First-principles data

KHf3Te6 (P-3m1) was studied in DFT (r2SCAN), where its crystal density equals 6.99 g cm⁻³, its energy relative to the most stable decomposition products equals 38 meV per atom, its E_coh equals 4.38 eV atom⁻¹ and its total DOS at the Fermi energy equals 0.31 per eV per atom.
Within DFT (r2SCAN), B19 TiPt (Pmma) is found to have a crystal density of 13.08 g cm⁻³, an avg. NN distance rNN of 2.740 Å, a lattice parameter along the a axis of 4.603 Å, a b of 2.761 Å, a unit-cell edge length c of 4.852 Å and a ⟨dNN⟩ (Pt site, 12-fold coordination) of 2.793 Å. Measurements on it find a = 4.59 Å (powder, X-ray diffraction, on the paper's own axes).
Co0.77Ta0.16B0.07 metallic glass was studied in DFT (r2SCAN) (remark: a learned potential made the glass), where its mass per unit volume equals 10.764 g cm⁻³, its average CN equals 12.285, its average nearest-neighbor bond length equals 2.537 Å and its formation energy equals 0.045 eV atom⁻¹.
a-Si0.58Al0.32B0.1O1.79 was studied in r2SCAN+rVV10 (remark: a learned potential made the glass), where its volumetric mass density equals 2.37 g cm⁻³.
Within r2SCAN+rVV10, V3Tc2MnRu2 (Fmmm) is found to have a crystal density of 9.42 g cm⁻³, an E_coh of 5.96 eV atom⁻¹ and a total DOS at the Fermi energy of 0.505 per eV per atom.
Within DFT (r2SCAN), Th5AsSe4 (Immm) is found to have a crystal density of 9.74 g cm⁻³, an energy relative to the most stable decomposition products of 3 meV per atom, an E_coh of 5.98 eV atom⁻¹ and a total DOS at the Fermi energy of 0.66 per eV per atom.
amorphous Hf82Zr18 oxide was studied in r2SCAN+rVV10 (remark: a learned potential made the glass), where its volumetric mass density equals 8.80 g cm⁻³.
Within DFT (r2SCAN), LiZnSeCl (R3m) is found to have a crystal density of 3.498 g cm⁻³, an avg. NN distance rNN of 2.409 Å, a lattice parameter along the a axis of 3.978 Å, a unit-cell edge length c of 19.41 Å and a ⟨dNN⟩ (Zn site, 4-fold coordination) of 2.419 Å.